DFT results

| Compound | Symmetry | System | Functional | Mean atomic volume [Å³/atom] | observed |
|---|---|---|---|---|---|
| Hf₂TiC₃ | #164 | - | LDA | 11 | - |
| beta-Li₃Sb | - | - | PBE+D3(BJ) | 16 | volume 17.64 Å³/atom (diffraction) |
| ordered Cs₂.₅Li₀.₅Sb | #166 | no spin | PBE | 48 | - |
| RuPtAgTa | #216 | - | PBEsol | 15 | - |
| SrBr₂ | #164 | - | PBE | 43 | SrBr2 (P4/n): volume 32.22 Å³/atom (diffraction) |
| YTiGa | #129 | - | LDA | 20 | - |
| KMg₄P₃ | #166 | - | LAK | 23 | - |
| LiLaAs | #194 | - | r2SCAN | 22 | - |
| Cs₂CdTeI₂ | #44 | - | r2SCAN+rVV10 | 51 | - |
| BaPt₂Cd₄ | #136 | - | PBE | 23 | volume 22.34 Å³/atom (293 K, diffraction) |
| Sr3Sc2O6 | R-3c | - | r2SCAN | 14 | - |
| Na₂TiO₃ | #36 | - | r2SCANh | 14 | - |
| ZrVCo | #62 | - | PBEsol | 15 | - |
| Y₃Re | #62 | - | r2SCAN | 27 | - |
| RbLi₃BeO₃ | #63 | - | r2SCAN | 10 | - |
| zinc-blende BP | #216 | at 2 GPa | GFN1-xTB (tight binding) | 12 | BP (F-43m) at ambient pressure: volume 11.68 Å³/atom (diffraction) |
| ilmenite-type NaBiO₃ | - | - | r2SCAN+rVV10 | 14 | volume 14.31 Å³/atom (diffraction) |
| hexagonal La2O2S | P-3m1 | +1.6% biaxial strain in the (0001) plane | LAK | 21 | unstrained La2O2S (P-3m1): volume 19.70 Å³/atom (diffraction) |
| PaCI | R-3m | - | r2SCAN+rVV10 | 25 | - |
| Cd₂SCl₂ | #164 | - | r2SCAN+D4 | 23 | - |
| CaDyScSe₄ | #10 | - | r2SCAN+rVV10 | 27 | - |
| rutile OsO₂ | - | - | PET-OMat-S (machine-learned potential) | 11 | volume 10.75 Å³/atom (diffraction) |
| NaHoTi2O6 | Pmc21 | - | r2SCAN | 11 | - |
| ThSi₂ | #191 | - | r2SCAN | 20 | volume 19.35 Å³/atom (diffraction) |
| ordered K₁.₅Na₀.₅PtAs₂ | #59 | - | r2SCAN+rVV10 | 26 | - |
| ordered ZnS₀.₅Te₀.₅ | #160 | +1.5% biaxial strain in the (0001) plane | MACE-MPA-0+D3(BJ) (machine-learned potential) | 24 | - |
| B2 TiRu | #221 | at 9 GPa | r2SCAN | 14 | TiRu (Pm-3m) at ambient pressure: volume 14.47 Å³/atom (diffraction) |
| Al₂BP₃ | #119 | -0.5% uniaxial strain along [100] | PBEsol | 17 | - |
| NaTiVO₅ | #15 | - | r2SCAN | 12 | - |
| RbSr₂Br₄Cl | #140 | - | r2SCAN+rVV10 | 31 | - |
| ZnH₄C₄O₄ | #5 | - | PBE | 11 | volume 10.35 Å³/atom (293 K, diffraction) |
| Ta₅WC₄ | #160 | - | PBE | 13 | - |